r2SCAN meta-GGA predicts that BaCaFeN2 (C2/m) has a distance to the next valence band of its spin of 0.03 eV. r2SCAN+D3(BJ) predicts that TiVSn2S8 (P2/m) (+2% biaxial strain in the (001) plane) has a lattice constant a of 5.826 Å, a lattice constant b of 7.160 Å, a lattice constant c of 6.184 Å, a density of 3.817 g/cm³, a mean distance to the nearest neighbour of 2.446 Å and a shortest distance from S to its first shell of neighbours of 2.405 Å. r2SCAN meta-GGA gives SrPt4Ag (F-43m) a states at Fermi level with spin-orbit coupling of 0.41 per eV per atom. r2SCAN+U predicts that Cs2NaCrF6 (R-3m) has a Curie Weiss temperature of -0.048 K. In the lab, VPt3 (I4/mmm) shows a volume of 14.36 Å³/atom (diffraction). r2SCAN meta-GGA gives D022 VPt3 (I4/mmm) a volume of 15 Å³/atom. r2SCAN meta-GGA predicts that Ba2RhPtGe (P4/nmm) has a plasma frequency of 2.34 eV, a rms Fermi velocity of 4.14 ×10⁵ m/s, a resistivity times mean free path of 38.6 ×10⁻¹⁶ Ω m², a lowest plasma frequency of 1.14 eV, a highest plasma frequency of 2.75 eV and a resistivity times mean free path along best axis of 28.0 ×10⁻¹⁶ Ω m². r2SCAN+U predicts that the (010) surface of BaMnP2O7 (P21/c) (ending in P over O, from the bulk band edges) has a surface ionization energy of 5.5 eV. r2SCAN shifted to the HSE06 gap gives LuZn3P3 (P63/mmc) a refractive index at 589 nm (across c) of 3.86 and a refractive index at 589 nm (along c) of 3.89. r2SCAN meta-GGA gives CaY2Ru (P4/mmm) (remark: metallic, and in good metals electrons carry most of the heat) an electronic thermal conductivity by Wiedemann Franz at 300 K of 58 W/(m K), a bulk over shear modulus of 2.02, a longitudinal sound speed of 4.12 km/s, a transverse sound speed of 2.25 km/s, a mean sound speed of 2.51 km/s, a Debye temperature of 244 K and a minimum lattice thermal conductivity of 0.51 W/(m K). a learned potential gives amorphous Ga8Ge13Se52.1S26.9 a density of 3.619 g/cm³, a number density of 33.634 atoms/nm³ and a mean coordination of 2.449. r2SCAN+rVV10 with dielectric-dependent hybrid r2SCAN band edges predicts that Ga2AsP(112) (P-4m2) [zincblende (110)] grown on Si3Ge(112) (P-4m2) [diamond structure (110)] (remark: not checked against measurements) has a valence offset (film less substrate) of -0.38 eV and a conduction offset (film less substrate) of 0.66 eV. HSE06+SOC gives BaZn2Sb2 (Pnma) a undoped conductivity over relaxation time (c, 300 K) of 0.25 ×10¹⁸ per Ω m s, a undoped conductivity over relaxation time (c, 600 K) of 0.97 ×10¹⁸ per Ω m s and a undoped conductivity over relaxation time (c, 900 K) of 2.1 ×10¹⁸ per Ω m s. r2SCAN+rVV10 with HSE06 band edges gives Mg2Ge(110) (Fm-3m) grown on CdS(10-10) (P63mc) a valence offset (film less substrate) of 1.45 eV and a conduction offset (film less substrate) of -0.32 eV. r2SCAN+U gives NiPt(BO3)2 (R-3) a bulk modulus of 190 GPa. HSE06+SOC gives electron transport in chalcopyrite ZnSnN2 a Seebeck coefficient at 300 K (doping 1e+18 per cm³) of -218 μV/K, a Seebeck coefficient at 300 K (doping 1e+19 per cm³) of -74 μV/K and a Seebeck coefficient at 300 K (doping 1e+20 per cm³) of -22 μV/K. DFT (PBEsol) predicts that the (100) CaAlSi surface (I41md) (8.4 Å film) has a mean distance to the nearest neighbour of 2.651 Å, a distance between the film's outermost nuclei of 6.920 Å and a shortest distance between two atoms of 2.409 Å.